{"formula": "CuLiRb₂O₂", "sg": "I4/mmm", "xc": "HSE", "calculated smallest valence-to-conduction band separation at the same k-point [eV]": 2.95}
{"formula": "TiIn2", "sg": "I4/mmm", "xc": "r²SCAN+SOC", "atomic volume [Å³ per atom]": 21.1}
{"formula": "BeTiB", "sg": "Imma", "xc": "r²SCAN", "D_calc [g/cc]": 3.80, "E_hull (compound itself excluded from the hull) [meV/atom]": 40, "D(EF) [per eV per atom]": 0.31}
{"formula": "SnS, doped with 10^19.25 cm⁻³ Tl, grown at 700 °C with anion share 1", "xc": "r²SCAN", "log₁₀ of the valence-band hole concentration in cm⁻³": 20.41, "log10 of the number of compensating elementary charges per cm³": 15.7, "supersaturation Δμ [eV]": -0.364}
{"formula": "B2NAs", "sg": "P-4m2", "xc": "HSE", "calculated band gap Eg [eV]": 0.78}
{"formula": "TlAg3O3", "sg": "C2/m", "xc": "r²SCAN", "D_calc [g/cc]": 8.40, "E_hull (compound itself excluded from the hull) [meV/atom]": 188, "cohesive energy (E_coh) [eV per atom]": 2.94, "D(EF) [per eV per atom]": 0.16}
{"formula": "InSb₂S₄Cl", "sg": "C2/m", "xc": "r²SCAN+rVV10", "atomic volume [Å³ per atom]": 22.9}
{"formula": "AgCuHgI4", "sg": "I-4", "xc": "HSE", "calculated band gap Eg [eV]": 1.99}
{"formula": "AgCaSb", "sg": "P6₃mc", "xc": "HSE", "calculated smallest valence-to-conduction band separation at the same k-point [eV]": 1.14}
{"formula": "CoFeO(AsO4)", "sg": "C2/c", "xc": "r²SCAN+U", "D_calc [g/cc]": 4.72}
{"formula": "NaTiO₄B", "sg": "Pnma", "xc": "r²SCAN", "remark": "without LO-TO splitting", "ω_max(Γ) [1/cm]": 1316}
{"formula": "MnZrNaH₆", "sg": "P4/nmm", "xc": "DD-r²SCANH with spin-orbit coupling", "smallest vertical gap relative to the band gap Eg, both from DD-r2SCANH [eV]": 0.14}
{"formula": "RbAuH2", "sg": "P63/mmc", "xc": "GGA-PBEsol", "net magnetic moment μ [μB/atom]": 0.00}
{"formula": "SnCaBa", "sg": "Pnma", "xc": "r²SCAN+rVV10", "D_calc [g/cc]": 4.37, "E_hull (compound itself excluded from the hull) [meV/atom]": -58, "cohesive energy (E_coh) [eV per atom]": 3.48}
{"formula": "MgO", "case": "+2.4% (001) biaxial strain, out-of-plane dimension fixed", "xc": "HSE06@PBE", "calculated Eg (direct) [eV]": 5.953, "measured": "unstrained MgO (Fm-3m): band gap = 7.8 eV (direct)"}
{"formula": "PbLi₆Si", "sg": "R3̄m", "xc": "r²SCAN", "net magnetic moment μ [μB/atom]": 0.00}
{"formula": "spinel Ti₂LiO₄", "xc": "r²SCAN", "remark": "the magnetic order is undecided", "maximum local magnetic moment [μ_B]": 0.22, "saturation magnetization [T]": 0.10, "absolute DOS spin polarization at EF [%]": 25, "energy advantage of parallel spin alignment over the best alternative arrangement [meV per magnetic atom]": 4}
{"formula": "rhombohedral NbKO₃", "sg": "R3m", "case": "+0.5% uniaxial strain parallel to [112̄0]", "xc": "GGA-PBE", "static dielectric constant": 30.8, "measured": "unstrained NbKO3 (perovskite, Amm2): static permittivity = 700 (298 K)"}
{"formula": "Ta₅B₂P", "sg": "I4/mcm", "xc": "GGA-PBE", "atomic volume [Å³ per atom]": 13.8}
{"formula": "Na2Ba2OTe2", "sg": "Pccm", "xc": "HSE", "calculated smallest valence-to-conduction band separation at the same k-point [eV]": 2.50}
{"formula": "ZnCd₃Se₄", "sg": "P4̄3m", "xc": "GGA-PBEsol", "ΔHf [eV per atom]": -0.55}
{"formula": "double perovskite TaYbBa₂O₆", "xc": "HSE", "calculated smallest valence-to-conduction band separation at the same k-point [eV]": 5.02}
{"formula": "simmonsite AlLiNa₂F₆", "xc": "r²SCAN", "D_calc [g/cc]": 3.11, "E_hull (compound itself excluded from the hull) [meV/atom]": 0, "cohesive energy (E_coh) [eV per atom]": 4.70}
{"formula": "Ge₄Si", "sg": "C2/m", "case": "-1.6% biaxial strain parallel to (100)", "xc": "GFN1-xTB (tight binding)", "calculated band gap Eg [eV]": 0.00, "measured": "unstrained Ge0.8Si0.2 (diamond, random alloy, Fd-3m): band gap = 0.85 eV (300 K)"}